At the PBEsol+DMFT level, A15 V₃Au (-0.75% biaxial strain in the (111) plane) shows a Sommerfeld parameter γ of 37.480 mJ/(mol K²).

According to r²SCAN, monoclinic Y₃In₂Al₂ in C2/m has a hull distance of 76 meV/atom, a cohesive energy of 4.01 eV per atom, a total density of states (TDOS) at E_F of 0.68 per eV per atom, a γ_bare of 11.13 mJ/(mol K²) and a D_calc of 5.21 g/cm³.

At the PBEsol+DMFT level, Cu2CrSe4 in I-42m (-1% uniaxial strain along [001]) shows a Sommerfeld parameter γ of 1.043 mJ/(mol K²).

At the r²SCAN level, trigonal La₂Pd₆Zn in P3̄m1 shows a hull distance of 19 meV/atom, a cohesive energy of 4.57 eV per atom, a total density of states (TDOS) at E_F of 0.26 per eV per atom, a γ_bare of 5.40 mJ/(mol K²) and a D_calc of 9.57 g/cm³.

According to r²SCAN+rVV10, orthorhombic BiMnSn₂Se₅ in Cmc2₁ has a hull distance of 101 meV/atom, a cohesive energy of 3.40 eV per atom, a total density of states (TDOS) at E_F of 0.33 per eV per atom, a γ_bare of 7.02 mJ/(mol K²), a D_calc of 6.17 g/cm³ and a ΔE_f with SOC of -0.429 eV per atom.

According to r²SCAN, C36 Laves phase MgNi₂ has a hull distance of 0.0 meV/atom, a cohesive energy of 3.84 eV per atom, a total density of states (TDOS) at E_F of 0.75 per eV per atom, a γ_bare of 5.28 mJ/(mol K²) and a D_calc of 6.14 g/cm³.

According to r²SCAN, rhombohedral RbRu₂O₈ in R3̄m has a hull distance of 42 meV/atom, a cohesive energy of 4.24 eV per atom, a total density of states (TDOS) at E_F of 0.55 per eV per atom, a γ_bare of 14.3 mJ/(mol K²) and a D_calc of 3.61 g/cm³.

According to r²SCAN, tetragonal RhPt₂Zn in P4/mmm has a hull distance of 40 meV/atom, a cohesive energy of 4.87 eV per atom, a total density of states (TDOS) at E_F of 0.57 per eV per atom, a γ_bare of 5.40 mJ/(mol K²), a D_calc of 16.05 g/cm³ and a ΔE_f with SOC of -0.288 eV per atom.

At the r²SCAN level, rhombohedral LiY₃Tl₄ in R3̄m shows a hull distance of 8 meV/atom, a cohesive energy of 3.22 eV per atom, a total density of states (TDOS) at E_F of 0.40 per eV per atom, a γ_bare of 7.52 mJ/(mol K²), a D_calc of 8.76 g/cm³ and a ΔE_f with SOC of -0.488 eV per atom.

At the PBEsol+DMFT level, orthorhombic CoPt₃ in Pmmn shows a Sommerfeld parameter γ of 62.28 mJ/(mol K²).

According to PBEsol+DMFT, TiCrP in P-62m has a Sommerfeld parameter γ of 5.484 mJ/(mol K²).

At the r²SCAN+rVV10 level, tetragonal YSnTe in P4/nmm shows a hull distance of 22 meV/atom, a cohesive energy of 4.59 eV per atom, a total density of states (TDOS) at E_F of 0.46 per eV per atom, a γ_bare of 3.27 mJ/(mol K²), a D_calc of 6.66 g/cm³ and a ΔE_f with SOC of -1.146 eV per atom.

According to r²SCAN+D4, harmonic, at constant volume, NbTe3 in Cmcm has a C_V(298 K) from r2SCAN harmonic phonons of 96.4 J/(mol K).

At the PET-MAD, harmonic, at constant volume, on a structure that the potential relaxed and DFT didn't level, YSi2N3 in Pnna shows a harmonic heat capacity at 298 K by a learned potential of 99.0 J/(mol K).

As measured, YIr (Pm-3m) has a formation enthalpy of -132 kJ/mol (powder, direct synthesis calorimetry at 1473 K). According to r²SCAN, B2 YIr has a hull distance of 0.0 meV/atom, a cohesive energy of 6.48 eV per atom, a total density of states (TDOS) at E_F of 0.25 per eV per atom, a γ_bare of 1.18 mJ/(mol K²), a D_calc of 11.7 g/cm³ and a ΔE_f with SOC of -0.837 eV per atom.

According to r²SCAN, orthorhombic Y₆Ir₅Zn in Immm has a hull distance of 49 meV/atom, a cohesive energy of 5.95 eV per atom, a total density of states (TDOS) at E_F of 0.46 per eV per atom, a γ_bare of 13.0 mJ/(mol K²), a D_calc of 10.65 g/cm³ and a ΔE_f with SOC of -0.783 eV per atom.

According to PBEsol+DMFT, NiAs-type NbS in P6₃/mmc (at 2.5 GPa) has a Sommerfeld parameter γ of 3.580 mJ/(mol K²).

At the PBEsol+DMFT level, PtRh2Cd in Cmmm shows a Sommerfeld parameter γ of 12.164 mJ/(mol K²).

According to r²SCAN, tetragonal TmBi₂O₄Br in P4/mmm has a vibrational entropy at 50 K of 28.8 J/(mol K), a vibrational entropy at 100 K of 80.0 J/(mol K), a vibrational entropy at 200 K of 164.8 J/(mol K), a vibrational entropy at 298 K of 228.0 J/(mol K), a vibrational entropy at 600 K of 356.0 J/(mol K) and a vibrational entropy at 1000 K of 455.2 J/(mol K).

At the r²SCAN+rVV10 level, AgSc5Te8 in F-43m shows a constant-volume heat capacity at 50 K of 154 J/(mol K), a constant-volume heat capacity at 100 K of 258 J/(mol K), a constant-volume heat capacity at 200 K of 321 J/(mol K), a constant-volume heat capacity at 298 K of 336 J/(mol K), a constant-volume heat capacity at 600 K of 346 J/(mol K) and a constant-volume heat capacity at 1000 K of 349 J/(mol K).

At the PBEsol+DMFT level, orthorhombic CoFe₅ in Amm2 shows a Sommerfeld parameter γ of 27.210 mJ/(mol K²).

According to r²SCAN, cubic Sr₂Pd₆Ge in Fm3̄m has a hull distance of 0.0 meV/atom, a cohesive energy of 4.20 eV per atom, a total density of states (TDOS) at E_F of 0.35 per eV per atom, a γ_bare of 7.47 mJ/(mol K²) and a D_calc of 8.57 g/cm³.

According to PET-MAD, harmonic, at constant volume, on a structure that the potential relaxed and DFT didn't, cubic ScTa₃N₆ in Ia3̄ has a harmonic heat capacity at 298 K by a learned potential of 182 J/(mol K).

At the r²SCAN level, Au₃In₂ (In → Ga substitution at 2 of 8 In sites) shows a ΔV/V on formation from the elements of 1.34 %, a formation energy (E_form) of -0.2045 eV/atom and an energy with respect to the most stable combination of other phases of 0.0027 eV/atom.

At the r²SCAN level, hexagonal La₂Pd₂GeP in P6̄m2 shows a hull distance of 11 meV/atom, a cohesive energy of 5.11 eV per atom, a total density of states (TDOS) at E_F of 0.48 per eV per atom, a γ_bare of 6.72 mJ/(mol K²) and a D_calc of 7.42 g/cm³.

According to r²SCAN, monoclinic Pd₈SiBi₂ in C2/m has a hull distance of 54 meV/atom, a cohesive energy of 4.15 eV per atom, a total density of states (TDOS) at E_F of 0.37 per eV per atom, a γ_bare of 9.5 mJ/(mol K²), a D_calc of 11.6 g/cm³ and a ΔE_f with SOC of -0.289 eV per atom.

At the r²SCAN level, tetragonal Hf₃Mo₂Au in P4/mmm shows a hull distance of 70 meV/atom, a cohesive energy of 5.87 eV per atom, a total density of states (TDOS) at E_F of 0.84 per eV per atom, a γ_bare of 11.88 mJ/(mol K²), a D_calc of 13.8 g/cm³ and a ΔE_f with SOC of -0.258 eV per atom.

At the r²SCAN level, monoclinic Sc₄SbPSe₂ in P2/m shows a hull distance of 58 meV/atom, a cohesive energy of 5.01 eV per atom, a total density of states (TDOS) at E_F of 0.46 per eV per atom, a γ_bare of 8.64 mJ/(mol K²), a D_calc of 4.78 g/cm³ and a ΔE_f with SOC of -1.619 eV per atom.

At the r²SCAN level, hexagonal LaAu₂Sn in P6₃/mmc shows a hull distance of 1 meV/atom, a cohesive energy of 4.29 eV per atom, a total density of states (TDOS) at E_F of 0.51 per eV per atom, a γ_bare of 4.80 mJ/(mol K²), a D_calc of 11.2 g/cm³ and a ΔE_f with SOC of -0.785 eV per atom.

According to r²SCAN, orthorhombic SbP₂O₆ in Cmcm has a hull distance of 95 meV/atom, a cohesive energy of 4.87 eV per atom, a total density of states (TDOS) at E_F of 0.05 per eV per atom, a γ_bare of 1.08 mJ/(mol K²), a D_calc of 3.72 g/cm³ and a ΔE_f with SOC of -1.938 eV per atom.

According to r²SCAN, harmonic, at constant volume, CsSc2Zr2N5 in R-3m has a C_V(298 K) from r2SCAN harmonic phonons of 196 J/(mol K).

At the PBEsol+DMFT level, orthorhombic HfCoSi in Pnma (+5.4% shear strain between [001] and [100]) shows a Sommerfeld parameter γ of 6.225 mJ/(mol K²).